- CdSnSeO6 (P312): DFT (PBEsol) (remark: doubtful) static εr 13
- V₄Mn₂Ba₃O₁₄F₂ (C2/m, No. 12): r2SCAN+U and HSE06 static εr 10
- ZrSrSi₂O₇ (C2, No. 5): DFT (PBEsol) static εr 12
- BaPtB₂O₆ (R3̄, No. 148): DFT (r2SCAN) static εr 9
- Cs3KS2 (P-4m2): DFT (PBEsol) static εr 8
- LiTiRhPb (F-43m): DFT (r2SCAN) static εr 35
- Na2PtH4 (I4/mmm): DFT (r2SCAN) static εr 6
- NbAlSr₂O₆ (Fm3̄m, No. 225): r2SCAN+D3(BJ)-ATM static εr 25 [expt.: static permittivity = 18.7 (polycrystal, 90 K, capacitance bridge)]
- InCuZnMgS₄ (I4̄, No. 82): r2SCAN+D3(BJ)-ATM static εr 9
- ordered RbMg₀.₅Cd₀.₅F₃ (Fm3̄m, No. 225): DFT (r2SCAN) static εr 7
- ordered CdBeS₁.₅Se₀.₅ (Amm2, No. 38): DFT (PBEsol) static εr 10
- NaCl, ε_biax = +2.25% in the (110) plane: DFT (LDA) static εr 6 [expt.: unstrained NaCl (halite, Fm-3m): static permittivity = 5.9 (100 Hz to 10 MHz)]
- ZnMg₂O₃ (Cc, No. 9), ε_biax = +1.2% in the (001) plane: DFT (r2SCAN) static εr 7
- Zn₂MgS₃ (Cmc2₁, No. 36): DFT (r2SCAN) static εr 8